Simulation summary

TiNbN₂ (P-6m2, hexagonal), keeping the TiMoN₂ lattice by PBEsol → density of states within about 0.2 eV of the Fermi energy 0.581 states/eV per atom, Fermi-surface average of v_F 2.597 10⁵ m/s
CuCrO2 (R-3m) by r2SCAN → average volume per atom 11 A^3/atom [experiment: volume 10.91 Å³/atom (diffraction)]
B₂NP (P3m1, trigonal) by revPBE → average volume per atom 9 A^3/atom
HfMoC (R3m, rhombohedral) by LDA → density of states within about 0.2 eV of the Fermi energy 0.635 states/eV per atom, Fermi-surface average of v_F 3.395 10⁵ m/s
HfCoNiSi₂ (I-4m2, tetragonal) by r2SCAN → calculated bandgap energy 0.0 eV
Nb₂O₂F₃ (C2/c, monoclinic) by r2SCAN → crystal density 5.05 g/cm3, cohesion energy 6.06 eV atom⁻¹
MnNiSb (F-43m, cubic) by r2SCAN → E_form 0.0 eV atom⁻¹
Sc₂TcAu (Fm-3m, cubic) by r2SCAN → electrical resistivity at 300 K 7 μΩ·cm
HfSiC2 (R3m), (11-20) surface, 9.8 Å film by r2SCAN → E_vac − E_VBM 3.8 eV
NiMnF₆ (R-3, rhombohedral), element: Li by r2SCAN+U → average lithium insertion voltage 4.42 V, Li insertion capacity 114 mAh/g
Cs₂Cu₂F₉ (P4/mmm, tetragonal) by r2SCAN → maximum local moment m_max 0.32 μB, saturation magnetization 0.04 T, energy of the lowest non-ferromagnetic order relative to the ferromagnetic state 0.0 meV per magnetic atom
Na₂NiPdF₆ (R3, rhombohedral) by r2SCAN+U → average volume per atom 13 A^3/atom
Hf2VTiN4 (I4/mmm) by PET-OMat-S (machine-learned potential) (remark: not the ground state) → G_VRH 130.5 GPa, polycrystalline Young's modulus (Hill) 331.8 GPa, elastic constant C11 500.6 GPa, elastic constant C12 107.8 GPa, elastic constant C13 106.8 GPa, elastic constant C33 528.5 GPa
TiNi₆Al (P-6m2, hexagonal) by the RPA on formation and cohesion (on PBEsol's orbitals) (remark: from hcp Ti) → formation energy E_f at the RPA level -0.39 eV atom⁻¹
K₂ReI₆ (Fm-3m, cubic) by r2SCAN+rVV10 → total magnetic moment per atom 0.0 μB/atom
antifluorite Na₂S, +3% biaxial strain in (110), no Poisson relaxation by PW91 → calculated lowest direct band-gap energy E_dir 2.236 eV